First-principles data

We ran r2SCAN+rVV10 on Tl(0001) on NbB(111) (CrB structure) and found that its ideal work of separation is 1.64 J/m2, its W_adh (upper limit 2 × metal surface energy) is 0.94 J/m2, its equilibrium wetting angle θeq is 0 deg and its interfacial distance is 2.33 Å.
When Sc2OS2 (Cmc21) is calculated with rVV10, the transverse elastic wave velocity in the polycrystal is 3.595 km s⁻¹ and the Debye temperature from elastic constants is 468.4 K.
We ran PET-OMat-S (machine-learned potential) on NaCuCoTeSe (P3m1) and found that its formation energy is -0.30 eV atom⁻¹.
When the ThGeO4(0 0 1) surface (I41/a) (2 O termination above ThGe, from the bulk band edges) is calculated with r2SCAN, the E_vac − E_VBM is 7.38 eV.
When the CoB2O4(1 0 0) surface (C2/c) (B termination above 2 O) is calculated with r2SCAN+U, the atom-projected moment m of the Co atoms closest to the surface is 2.59 μ_B.
We ran r2SCAN+rVV10+SOC on a Hf-for-Pb substitution (HfPb) in β-PbO (1/16 substitution) (remark: doubtful: it includes the strain energy of another functional's geometry) and found that its ΔE_sub is -2.84 eV.
When free carriers (electrons) in O3-NaScO2 is calculated with HSE06 with spin–orbit coupling, the max. power factor/τ (T = 300 K) is 15 ×10¹⁰ W/(m K² s), the max. power factor/τ (T = 600 K) is 42 ×10¹⁰ W/(m K² s) and the max. power factor/τ (T = 900 K) is 72 ×10¹⁰ W/(m K² s).
We ran PBEsol on cubic BaNbO3 and found that its average volume per atom is 13.6 A^3/atom. Measurements on BaNbO3 (Pm-3m) find a volume of 13.18 Å³/atom (diffraction).
When a pair made of a Zr-for-Y substitution and a Ge-for-Y substitution (ZrY–GeY) in cubic Y2O3 is calculated with HSE06 (remark: shallow levels aren't counted), the highest stable charge state is 2 e and the most negative stable charge state is -2 e.
When Pt2HfGa (P63/mmc) is calculated with r2SCAN, the R at λ = 450 nm is 39 %, the R at λ = 550 nm is 35 %, the R at λ = 633 nm is 41 % and the R at λ = 650 nm is 43 %.
We ran HSE06 on Ag(BF4)3 (R3c) and found that its ion-clamped dielectric constant is 2.89, its optical refractive index is 1.70, its double refraction is 0.028, its electronic zero-frequency reflectivity R(0) is 0.067 and its electronic polarisability is 19.6 Å³ per formula unit.
We ran r2SCAN+rVV10 on Ni(001) on WO3(010) (remark: this method failed a lab check: a work of adhesion's change between two substrates) and found that its ideal work of separation is 1.12 J/m2, its W_adh (upper limit 2 × metal surface energy) is 1.12 J/m2 and its equilibrium wetting angle θeq is 128 deg.
When the TaVO4(0 1 0) surface (C2/m) (TaVO4 termination above TaVO4) is calculated with r2SCAN+U, the height of occupied surface states above the valence-band maximum (VBM) is 0.15 eV and the direction-averaged surface stress (tensile positive) is 2.1 N/m.
When C17H13NO5 (P-1) is calculated with r2SCAN+rVV10, the formation energy is -0.26 eV atom⁻¹.
We ran B1WC on AuCoS2 (R-3m) and found that its calculated bandgap is 1.19 eV.
When CaAg2GaS4 (I-42m) is calculated with MACE-MPA-0 (machine-learned potential), the formation energy is -0.75 eV atom⁻¹.